Ca2ScCSb [P4/mmm] | r²SCAN+rVV10 | mean atomic volume 22.1 Å3/atom
BaCuSi2O6 [I4/mmm] | r²SCAN+rVV10 | mean atomic volume 13.7 Å3/atom [measured: BaCuSi2O6 (I41/acd): volume 13.86 Å³/atom (diffraction)]
layered alpha-lithium aluminate | DFT (PBEsol) | mean atomic volume 8.0 Å3/atom [measured: LiAlO2 (P41212): volume 10.52 Å³/atom (diffraction)]
NaTbO2 [C2/m] | r2SCAN meta-GGA | mean atomic volume 13.8 Å3/atom
LaPd2Ge2 [I4/mmm] | r2SCAN meta-GGA | mean atomic volume 19.5 Å3/atom
GaBPSb [P3m1], uniaxial strain ∥ [0001]: -1.5% | DFT (PBEsol) | mean atomic volume 18.7 Å3/atom
Y3Rh7Si2 [R-3m] | r²SCAN+rVV10 | mean atomic volume 16.7 Å3/atom
YSF (yttrium fluorosulfide) [Pnma] | r2SCAN meta-GGA | mean atomic volume 16.8 Å3/atom [measured: YSF (P63/mmc): volume 19.88 Å³/atom (diffraction)]
Li14P2O3N6 [P-3] | r²SCAN+rVV10 | mean atomic volume 8.7 Å3/atom
Na2SnAs2 [I-42d] | r²SCAN+rVV10 | mean atomic volume 26.5 Å3/atom
ScAuGe [P63mc], at 2.5 GPa | WC | mean atomic volume 17.9 Å3/atom [measured: ScAuGe (P63mc) at ambient pressure: volume 18.34 Å³/atom (diffraction)]
AlB2-type yttrium diboride, under biaxial strain of -2.4% in the (0001) plane | r2SCAN meta-GGA | mean atomic volume 11.7 Å3/atom [measured: unstrained YB2 (P6/mmm): volume 11.98 Å³/atom (diffraction)]
MnNiAs [P4/nmm] | r2SCAN meta-GGA | mean atomic volume 13.9 Å3/atom
YB6 (yttrium hexaboride) [Pm-3m], at 2.5 GPa | AM05 | mean atomic volume 9.5 Å3/atom
CaSc2S4 [Pnma] | r2SCAN meta-GGA | mean atomic volume 20.8 Å3/atom [measured: volume 20.63 Å³/atom (diffraction)]
YFeSi2 [P21/m] | r2SCAN meta-GGA | mean atomic volume 16.2 Å3/atom